- β′-LiNiPO4, calculated at 300 K: r2SCAN+U cubic anharmonic force as a percentage of the harmonic force at classical thermal displacements 14, percent of heat-carrying phonon scattering due to four-phonon processes 6, wave-like tunneling share of κL in percent 4
- rhombohedral MgB (space group R-3m), (0001) facet, Mg termination above 2 B: r2SCAN outward displacement of the outermost Mg atoms relative to the slab centre 0.02 Å
- orthorhombic K2AgMnCl5 (space group Cmc21): r2SCAN+U+rVV10 antiferromagnetic-to-paramagnetic transition temperature 6.6 K, mean-field estimate of the ordering temperature 47 K, Curie-Weiss temperature θCW -48 K, width of the magnon spectrum 4.9 meV, largest spin-wave velocity 3.1 km/s
- monoclinic Rb2NaBO3 (space group C2): r2SCAN shifted to the HSE06 gap static refractive index n(0) 1.59, electronic dielectric constant 2.51, refractive index n (λ = 589 nm) 1.60, optical birefringence (λ → ∞) 0.038, 589 nm birefringence 0.042, Vd 49
- tetragonal Ir4InSn6 (space group I-42m): r2SCAN unscreened plasma frequency 3.07 eV, rms band velocity at the Fermi level 5.41 ×10⁵ m/s, interconnect figure of merit ρλ 30.3 ×10⁻¹⁶ Ω m², minimum plasma energy ħω_p 1.83 eV, maximum plasma energy ħω_p 3.53 eV, ρ0λ along the best axis 23.3 ×10⁻¹⁶ Ω m²
- Ta3Ir12As2 (space group C222): r2SCAN magnetic moment 0.00 μ_B/atom
- NiSi2(111) (Fm-3m)/Ru(10-10) (P63/mmc) stack, lattice match 4: r2SCAN+rVV10 W_sep 4.18 J/m^2, shortest interfacial contact distance 2.23 Å, contact potential difference Φ(NiSi2) − Φ(Ru) -0.0644 eV
- orthorhombic In (space group Cmcm): SevenNet-0 (machine-learned potential) (remark: doubtful: it relaxed to a cell whose proportions differ from the given one's by over 8%) cell volume per atom 27.7 A^3/atom; vs experimental value: In (I4/mmm): volume 26.14 Å³/atom (diffraction)